Simulation summary

formula & symmetry & system & measured & functional & remark & result \\
\hline
hcp Ag & No. 194 & +0.5% biaxial strain in the (0001) plane & unstrained Ag (P63/mmc): volume = 17.81 Å³/atom (diffraction) & GFN1-xTB (tight binding) & - & volume 19 Å³ per atom \\
Na6Pb3P4S16 & R3m & - & Na6Pb3P4S16 (α (trigonal)): density = 3.439 g/cm³ (173 K, from X-ray cell) & DFT-r2SCAN & - & density 3.41 g/cm³; energy above competing phases -15 meV/atom; cohesive energy 3.45 eV/atom \\
TeSeO$_4$ & No. 81 & - & - & DFT-HSE06 & - & theoretical band gap 4.2 eV \\
SrRa$_2$Cl$_6$ & No. 174 & - & - & r2SCAN+rVV10 & - & density 4.76 g/cm³; energy above competing phases 24 meV/atom; cohesive energy 4.40 eV/atom \\
Cd$_2$SSe & No. 156 & - & - & PET-MAD-S 1.6 (machine-learned potential) & - & elastic constant C44 12.94 GPa \\
β-cristobalite SiO$_2$ & No. 122 & -1% biaxial strain in the (001) plane & unstrained SiO2 (phase not stated): band gap = 9.0 eV (300 K) & HSE06@PBE & - & theoretical band gap 7.7 eV \\
brucite MgO$_2$H$_2$ & - & - & - & DFT-PBE & - & net moment 0.0 μB per atom \\
AlAs & - & -1% uniaxial strain along [001] & unstrained AlAs (cubic, F-43m): band gap = 2.16 eV (indirect) & PBE+D3 & doubtful & theoretical band gap 1.4 eV \\
WS$_2$ & - & 2D form, two layers, parallel, S over a hollow & - & rev-vdW-DF2 & - & binding energy of the two layers 0.359 J/m² \\
NbTl$_3$S$_4$ & No. 217 & - & - & DFT-r2SCAN & - & hole mass in the heaviest direction 1.00 mₑ; holes' distance to the next band at their edge 0.43 eV; electrons' least distance to the next band, among the states near their edge 0.00 eV; holes' least distance to the next band, among the states near their edge 0.24 eV; distance from the electrons' edge to the other spin's 0.00 eV; distance from the holes' edge to the other spin's 0.00 eV \\
Th$_2$SiP$_6$O$_{21}$ & No. 11 & - & - & PBE0 & - & energy of formation -2.7 eV per atom \\
InCr$_2$ (110) surface & No. 139 & 8.5 Å film & - & DFT-PBEsol & - & work function 4.7 eV \\
CdMgSe2 & P3m1 & - & - & PET-OMAD-S (machine-learned potential) & - & bulk modulus 47 GPa \\
TaTiLaO$_6$ & No. 9 & - & - & DFT-r2SCAN & - & density 6.69 g/cm³; energy above competing phases 23 meV/atom; cohesive energy 7.19 eV/atom \\
In$_8$Ba & No. 123 & - & - & DFT-r2SCAN & - & share of sunlight that a flat surface absorbs 21 %; plasmonic quality −ε1/ε2 at 633 nm 1.08; reflectance at 633 nm 79 %; transmittance of daylight through a film 10 nm thick 16 %; contrast of the reflectance between polarisations at 633 nm 5 points \\
Li2BC & P63/mmc & - & - & r2SCAN+rVV10 & - & volume 10 Å³ per atom \\
Rb2CuFeCl6 & I4/mmm & - & - & r2SCAN+U+rVV10 & - & net moment 0.3 μB per atom \\
α-SnSe & - & 2D form, 2 layers & - & rev-vdW-DF2 & doubtful & cleavage energy 0.5 J/m² \\
Sc$_4$Se$_4$S & No. 12 & - & - & DFT-r2SCAN & - & share of sunlight that a flat surface absorbs 65 %; transmittance of daylight through a film 200 nm thick 13 % \\
WNb3 & P4/mmm & - & - & MACE-MPA-0 (machine-learned potential) & - & elastic constant C44 7.31 GPa; Poisson's ratio (Hill average) 0.433; longitudinal speed of sound in a polycrystal 4.741 km/s; transverse speed of sound in a polycrystal 1.627 km/s; elastic Debye temperature 211.2 K \\
GaInPAs & No. 156 & - & - & SCAN & - & theoretical smallest direct gap 0.364 eV \\
α-Hf & - & at 1.5 GPa & - & DFT-PBEsol & without LO-TO splitting & top optical phonon 110 cm⁻¹ \\
ZnMo$_3$Ti$_4$ & No. 99 & - & - & PBEsol with the coupling to phonons & - & Sommerfeld coefficient γ 36.67 mJ/(mol K²) \\
SiF$_6$-pillared Zn(pyrazine)2 framework & - & - & - & r2SCAN-D4 geometry with van der Waals radii & - & free diameter at the neck 3.47 Å \\